Compound & Space group & System & Functional & Remark & Result & experiment \\
\hline
Co2 P2 Y1 & P-3m1, no. 164 & carbon substituting for phosphorus, sublattice concentration 1/12 & PBEsol+DMFT & - & long-time d-shell moment in the paramagnet (maximum over sites) 0.184 μ_B; largest instantaneous d-shell magnetic moment 1.449 μ_B & - \\
PdAs2O6 & Pmna & - & r2SCAN & - & dimensionless Fröhlich coupling strength for electrons 2.47; binding energy of the electron polaron 175 meV; conduction-band polaron mass 4.1 m_e; average energy of the polar longitudinal-optic modes 69 meV & - \\
H7 N2 O4 P1 Zn1 & P21/c, no. 14 & - & r2SCAN+rVV10 & - & average Bader volume of Zn 11.2 Å³; average Bader volume of P 2.8 Å³; average Bader volume of O 16.2 Å³; average Bader volume of N 15.5 Å³; average Bader volume of H 2.7 Å³ & - \\
Ba2 O1 Se1 & Pmn21, no. 31 & vacant selenium site & HSE06 & further charges may be stable & (2+/1+) defect level above the top of the valence band 1.59 eV; (2+/1+) defect level below the bottom of the conduction band 1.31 eV; (1+/0) defect level above the top of the valence band 2.57 eV; (1+/0) defect level below the bottom of the conduction band 0.33 eV & - \\
Cs4 Hf1 Te4 & I-42m, no. 121 & - & r2SCAN + SOC & - & energy separation of the spin-split valence bands 10 meV; conduction band spin-splitting energy 12 meV; conduction-band spin-splitting coefficient α 0.25 eV Å & - \\
Im-3m Cr(100) on top of I41/amd CaCrO4(101) & - & - & r2SCAN+rVV10 & this method failed a lab check: work of separation & work per unit area to separate the interface into two free surfaces 3.39 J/m² & - \\
As3 Rb2 & Fmmm, no. 69 & electron transport & r2SCAN + SOC & The undoped crystal's own electrons and holes change the coefficient by 10 μV/K or more up to 10¹⁸ per cm³ at 600 K and up to 10¹⁹ at 900 K, and the second set's often at heavier doping and lower temperature too. Those values, of which some even have their sign reversed, hang on the gap, and on giving electrons and holes the same relaxation time. r2SCAN usually makes a gap too narrow. HSE06 gives these bands a gap of 0.93 eV & Seebeck coefficient S at T = 900 K and doping concentration 1e+18 cm⁻³ 48 μV K⁻¹; Seebeck coefficient S at T = 900 K and doping concentration 1e+19 cm⁻³ -363 μV K⁻¹; Seebeck coefficient S at T = 900 K and doping concentration 1e+20 cm⁻³ -338 μV K⁻¹; Seebeck coefficient S at T = 900 K and doping concentration 1e+21 cm⁻³ -165 μV K⁻¹ & - \\
RbNaCuBr4 & P-1 & - & r2SCAN+rVV10 & - & ΔH_f -1.22 eV per atom & - \\
Hf5 N8 Sc3 & R-3m, no. 166 & - & r2SCAN & - & crystallographic density D_x 10.30 g/cm^3; decomposition energy (negative if stable) 1 meV atom⁻¹; energy of cohesion 7.20 eV per atom; N(E_F) 0.23 per eV per atom & - \\
N1 Ni2 Ru1 Zn1 & P4/mmm, no. 123 & - & r2SCAN & - & volume-specific absorption cross-section σ_abs/V of a small sphere in H₂O (400–700 nm) 18 μm²/μm³; volume-specific absorption cross-section σ_abs/V of a small sphere in H₂O (700–1350 nm) 5.6 μm²/μm³ & - \\
In2 P4 Sn1 Zn1 & I-42m, no. 121 & manganese substituting for indium & r2SCAN, against HSE06's band edges & - & donor CTL below the CB minimum 1.40 eV; acceptor level position above E_v 0.42 eV; deepest defect level measured from the nearest band edge 0.42 eV; photon energy ħω_max at the maximum of the defect emission band 0.91 eV; classical carrier capture barrier ΔE_b 1.59 eV & - \\
B5 Lu3 O12 & Pmna, no. 53 & nitrogen substituting for oxygen, 4g (0.25, 0.66, 0.25), in the defect's most favourable growth limit & r2SCAN with HSE06 band edges & further charges may be stable & E_f(q = 0, E_F = E_VBM) 2.89 eV; E_f(q = -1, E_F = E_VBM) 4.93 eV & - \\
Ag2 La1 Sc1 & P4/mmm, no. 123 & - & r2SCAN & - & bandwidth of hyperbolic dispersion 0.00 eV; mean imaginary part of the interband dielectric function from 800 to 2500 nm 35 & - \\
Ag1 Bi1 Ca1 S3 & P21/m, no. 11 & - & r2SCAN & - & main component V_zz of the EFG tensor at Ag 5.82 ×10²¹ V/m²; EFG asymmetry (Ag) 0.12; main component V_zz of the EFG tensor at Ca 1.55 ×10²¹ V/m²; EFG asymmetry (Ca) 0.00; size of the Ca NMR quadrupolar coupling C_Q 1.53 MHz; highest Ca NQR frequency 0.327 MHz & - \\
Si1 Ti2 & P63/mmc, no. 194 & - & r2SCAN & - & C11 284 GPa; C12 108 GPa; C13 61.1 GPa; C33 304 GPa; C44 87.4 GPa & - \\
F6 Ga1 Hg1 Rb1 & P312, no. 149 & - & HSE06 & - & theoretical E_gap 5.18 eV & - \\
Au3Al & C2/m & - & HSE06 & - & theoretical E_gap 0.00 eV & - \\
Fm-3m PbSe(111) on top of P-3m1 SnSe2(0001) & - & - & r2SCAN+rVV10 & - & work per unit area to separate the interface into two free surfaces 0.259 J/m²; minimum interfacial distance 3.15 Å; potential step due to the interface dipole -1.03 eV & - \\
Ta3NbCr8 & P-4m2 & - & r2SCAN+rVV10 & - & DOS within ~0.4 eV of E_F 0.979 states/eV per atom & - \\
(1 1 0)-oriented Mn2 S4 Sn1 surface & Cmmm, no. 65 & outermost layer a half layer of MnSn, subsurface 2 S, from the bulk band edges & HSE06 & - & surface ionization potential (IP) 6.23 eV & - \\
Ag11 K1 O16 V4 & Pbca, no. 61 & - & SCAN & - & atomic volume 14.2 Å³/atom & - \\
Cd1 S1 Te4 Zn4 & Imm2, no. 44 & fluorine substituting for tellurium, Wyckoff position 4d (0, 0.3, 0.3), growth conditions most favorable for the defect & r2SCAN+rVV10 with HSE06 band edges & - & formation energy for E_F in the middle of the band gap 1.65 eV & - \\
O3 Pd1 Ra2 & Immm, no. 71 & - & r2SCAN & - & occupation n_4d per Pd atom 8.6; centre of gravity of the occupied Pd 4d states with respect to the top of the valence band -2.77 eV; occupation n_2p per O atom 5.3; centre of gravity of the occupied O 2p states with respect to the top of the valence band -2.56 eV & - \\
C2/c YNbO4(010)/P-3m1 La2O3(0001) heterojunction & - & - & r2SCAN+rVV10 with HSE06 band edges & - & VBM of YNbO4 relative to La2O3 -1.51 eV; CBM of YNbO4 relative to La2O3 -1.60 eV & - \\
InGeTe3 & P-31m & - & r2SCAN+rVV10 & - & average partial charge on indium by Bader partitioning 0.89 e; average partial charge on germanium by Bader partitioning 0.32 e; average partial charge on tellurium by Bader partitioning -0.41 e & - \\
Hg1 Se2 Te3 Zn4 & R3m, no. 160 & -1.2% [11-20] uniaxial strain & PET-OMat-S+D3(BJ) (machine-learned potential) & - & min. optical phonon freq. at Γ (imag. as negative) 16.78 cm-1 & - \\
Cr1 Fe1 Li2 O8 P2 & P21/m, no. 11 & - & r2SCAN+U & - & Néel transition temperature 31 K; magnetic ordering temperature in the mean-field approximation 53 K; T_CW -53 K; spin wave (SW) bandwidth W_SW 7.3 meV; largest spin-wave velocity 3.0 km/s; lowest magnon propagation speed 1.3 km/s & - \\
B6 Ga4 O15 & R3, no. 146 & at T = 300 K & r2SCAN & - & median speed of heat-carrying phonons along the lowest-κ direction 2.7 km/s; median heat-carrier lifetime in the least thermally conductive direction 15 ps & - \\
Ag1 Cr1 Mo2 O8 & P-3m1, no. 164 & - & r2SCAN+U & - & effective mass of holes in the a–b plane 5.9 m_e; effective hole mass along the crystallographic c axis 3.2 m_e & - \\
Cd2 Cu1 Ga1 S4 & I-42m, no. 121 & - & HSE06 & - & ΔH_f -0.71 eV per atom & - \\
Hf1 Ni3 P4 Pd1 Ti2 & Pm, no. 6 & under an applied pressure of 2 GPa & r2SCAN & - & longest Ni–neighbour distance in the first coordination sphere 2.876 Å; volume change -1.147 % & - \\
Na2Ta4O11 & R-3c & on the r2SCAN structure & HLE17 & - & theoretical minimum direct band gap 3.65 eV & smallest direct gap = 4.5 eV (powder, UV-vis diffuse reflectance) \\